First-principles data

Compound  Space group  Functional  Remark  Result  observed
ScHfAsP  R3m  r2SCAN+rVV10  -  enthalpy of formation -1.50 eV per atom  -
TaCu3Po4  P-43m  r2SCAN+rVV10  -  enthalpy of formation -0.04 eV per atom  -
Cs2HgTe  Fm-3m  r2SCAN+rVV10  -  electron DOS effective mass 1.4 m0; 300 K effective density of conduction-band states NC 4.1e+19 cm⁻³; energy distance from the lowest conduction band to the next 0.92 eV; hole effective mass mh* 1.4 m0; DOS effective mass m*_DOS (holes) 5.2 m0; VB effective density of states at room temperature 3e+20 cm⁻³  -
NaNdP2S6  P-1  DFT-r2SCAN  4f levels left out  E_above_hull 0.0 meV per atom; mass density 2.96 g/cc  -
Ni8BP2  C2/m  DFT-r2SCAN  -  density of states at the Fermi level 0.43 per eV per atom  -
MgPt9Al2  P4/mmm  DFT-r2SCAN  -  DOS at the Fermi level (SOC included) 0.75 per eV per atom; cohesive energy with SOC 5.26 eV per atom  -
Ti5Sb  P-62m  DFT-r2SCAN  -  net magnetization 0.01 μB/atom  -
langasite-type CTGS  -  r2SCANh  -  static εr 22.7  static permittivity 17.5 (in the basal plane, impedance)